The first ionisation energy is 12.13 eV for xenon and 6.22 eV for yttrium.